DFT results

Compound; Symmetry; Case; experiment; Functional; Remark; Result
CoNiB2; C2/m; (100) surface, 3.6 Å film; -; DFT-PBE; -; workfunction 4.99 eV
trigonal indium sulfide; P-3m1; two-dimensional (2D) nanosheet, 3L; -; PET-OMAD-S+D3(BJ) (machine-learned potential); -; cleavage energy Ecl 0.54 J m-2
LiSrSb; P63/mmc; -; -; DFT-r2SCAN; -; magnetic moment per atom 0.00 μB per atom
Tl2AgCuS2; Pccm; -; -; DFT-r2SCAN; -; total (electronic + ionic) dielectric constant 47.7
Ca3Ti2O7; Cmc21; -; -; r²SCAN+rVV10; -; magnetic moment per atom 0.00 μB per atom
MnFe2SiN4; P2221; element: Fe; -; r²SCAN, contact part; -; Fermi contact hyperfine field at Fe 16.2 T
RbBe2F5; P321; -; -; DFT-r2SCAN; -; "ρ_calc 2.87 g/cm^3; energy above the convex hull of competing phases -7 meV atom⁻¹; cohesive energy (E_coh) 5.02 eV atom⁻¹"
Al3AsSb2; P3m1; uniaxial strain ε = -1.5% along [0001]; -; LAK; -; effective mass of electrons 0.15 m_e
SrPdP; P63/mmc; -; -; r²SCAN+rVV10; -; "lowest principal plasma energy 0.93 eV; flat-surface solar absorptance 47 %; plasmonic quality factor −ε1/ε2 at 633 nm 0.13; R at 633 nm 52 %"
BaCo3V2O8(OH)2; R-3m; -; -; PBEsol+DMFT at 600 K; -; "relative DMFT spectral weight of the magnetic ions at the poorer gap edge (taken as 0 for no gap or a gap set by a wide band) 5 %; DMFT lasting moment m averaged over the Co sites 2.8 Bohr magnetons"
YMnFeO4; P21/m; -; -; DFT-r2SCAN; -; volume per atom 12.7 A^3/atom
antifluorite beryllium carbide; -; biaxially strained by -3% in the (001) plane; -; DFT-PBEsol; without LO-TO splitting; highest phonon wavenumber at q = 0 (without LO–TO splitting) 790 cm^-1
Sc2InAlN4; Pmm2; neutral Al-on-In antisite, 32-atom cell; -; DFT-r2SCAN; -; "calculated largest energy gap near the Fermi level 1.620 eV; calculated ε(lowest unoccupied) − ε(highest occupied) 1.620 eV"
LiScTiO4; P4122; -; -; DFT-r2SCAN; -; "ρ_calc 3.45 g/cm^3; cohesive energy (E_coh) 6.38 eV atom⁻¹"
YCuOSe; P4/nmm; -; optical gap = 2.58 eV (polycrystal, bulk sample); DFT-HSE06; -; calculated direct gap Eg^dir 2.51 eV
Li2ZnB2O5; P1; -; -; DFT-HSE06; -; calculated energy gap 5.54 eV
Li3VO4 (lithium orthovanadate); I-42m; -; Li3VO4 (Pmn21): volume = 10.65 Å³/atom (diffraction); r²SCAN+D3; -; volume per atom 10.3 A^3/atom
ordered Hf0.5Ti0.5C; R-3m; -; -; PBEsol, quasi-harmonic to first order; -; "direction-averaged linear CTE at room temperature from PBEsol 5.9 ppm/°C; PBEsol mean coefficient of linear thermal expansion (CLTE) between 300 and 1000 K 7.2 ppm/°C; PBEsol Grüneisen parameter γ at room temperature 1.62"
NaEu(CO3)2; R-3; U: 5, valence: 3; -; r²SCAN+U, with Eu³⁺ and U = 5 eV; -; "highest filled 4f level in r2SCAN+U -4.3 eV; lowest empty 4f level in r2SCAN+U 1.4 eV"
BaVO3; P4mm; -; -; r²SCAN+U; -; ρ_calc 6.16 g/cm^3
BiGaO3; Pc; -; -; DFT-r2SCAN; -; "optical permittivity ε_opt 4.29; min ω_opt(Γ) 60 cm^-1; wavenumber of the highest vibrational mode at the Brillouin zone center with TO–LO splitting 827 cm^-1; average frequency ω_avg of the polar lattice vibrations 108 cm^-1"
MnAuF5; C2/c; -; -; r²SCAN+U; -; "ρ_calc 5.43 g/cm^3; energy above the convex hull of competing phases 51 meV atom⁻¹; N(EF) 0.11 per eV per atom"
Li2ZnO2; Cm; -; -; DFT-HSE06; -; magnetic moment per atom 0.00 μB per atom
LiAgTa2O6; R32; -; -; DFT-PBEsol; -; "transverse acoustic velocity vT in polycrystalline form 2.945 km/s; Debye temperature derived from elastic moduli 435.7 K"
LaPt5Ge; R-3m; -; -; DFT-r2SCAN; -; "ρ_calc 15.62 g/cm^3; cohesive energy (E_coh) 5.90 eV atom⁻¹; N(EF) 0.698 per eV per atom"
KSnAs; P63mc; -; optical gap = 0.65 eV (from a Tauc plot for an indirect gap, at an unstated temperature, by diffuse reflectance); G0W0 with spin-orbit coupling; -; calculated energy gap 1.38 eV
PdCuZn2; Fm-3m; -; -; DFT-PBE; -; E_form -0.31 eV atom⁻¹
Cs3LiF4; Pm-3m; -; -; DFT-PBEsol; doubtful: the cell and its end members may not have kept one structure; mixing enthalpy with respect to Fm-3m LiF and Fm-3m CsF 268.8 meV atom⁻¹
WZr3Se8; Pmm2; -; -; rev-vdW-DF2; -; volume per atom 23.8 A^3/atom
Sc3Ti2C5; R-3m; non-spin-polarized; -; DFT-r2SCAN; -; volume per atom 11.8 A^3/atom
Ba2N (dibarium nitride); R-3m; -; -; DFT-r2SCAN; -; E_form -0.59 eV atom⁻¹
CrB-type vanadium monoboride; -; -; -; DFT-PBEsol; without LO-TO splitting; highest phonon wavenumber at q = 0 (without LO–TO splitting) 800 cm^-1